Calculated properties

1. CdZnAs4 (space group Pc): r2SCAN+rVV10 volume 24.9 Å³/atom
2. tetragonal Cd5In6Al4S20 (space group I-4, No. 82): r2SCAN+rVV10 volume 24.0 Å³/atom
3. hexagonal YZnGa (space group P63/mmc, No. 194): r²SCAN volume 20.1 Å³/atom
4. orthorhombic Rh5IrPt6 (space group Immm, No. 71): r²SCAN volume 14.5 Å³/atom
5. double perovskite La2MgTiO6: B3LYP volume 12.5 Å³/atom; vs experimental value: volume = 12.10 Å³/atom (diffraction)
6. trigonal CaMg5Bi4 (space group P-3m1, No. 164): r2SCAN+rVV10 volume 28.6 Å³/atom
7. Th2O2S (space group P-3m1): r²SCAN volume 18.5 Å³/atom
8. rhombohedral InGa2B2P5 (space group R3m, No. 160), under 1.5 GPa pressure: GGA-PBEsol volume 17.2 Å³/atom
9. orthorhombic Ca2Pt3Al9 (space group Cmcm, No. 63): r²SCAN volume 16.9 Å³/atom; vs experimental value: volume = 16.90 Å³/atom (293 K, diffraction)
10. orthorhombic Pb3ZnSSe3 (space group Amm2, No. 38), under 1.5 GPa pressure: r²SCAN volume 26.9 Å³/atom
11. tetragonal MgRu2Al3 (space group P4/mmm, No. 123): OFR2 volume 14.5 Å³/atom
12. SrPb2SnTe4 (space group P4/mmm): r2SCAN+rVV10 volume 34.5 Å³/atom
13. AgIn2 (space group P4/mmm): r²SCAN volume 22.9 Å³/atom; vs experimental value: AgIn2 (I4/mcm): volume = 22.17 Å³/atom (diffraction)
14. Hg4CdTe5 (space group P3m1): r2SCAN+rVV10 volume 34.8 Å³/atom
15. trigonal NaCaAlCl6 (space group P312, No. 149): r2SCAN+rVV10 volume 24.4 Å³/atom
16. orthorhombic Zr5Ga6 (space group Cmmm, No. 65): r²SCAN volume 18.9 Å³/atom